1. chromium ditelluride (R$\bar{3}$m): DFT (r2SCAN) (remark: the magnetic order is undecided) net magnetization 0.8 μB/atom [measured: CrTe2 (P-3m1): saturation moment per atom = 0.5667 μB]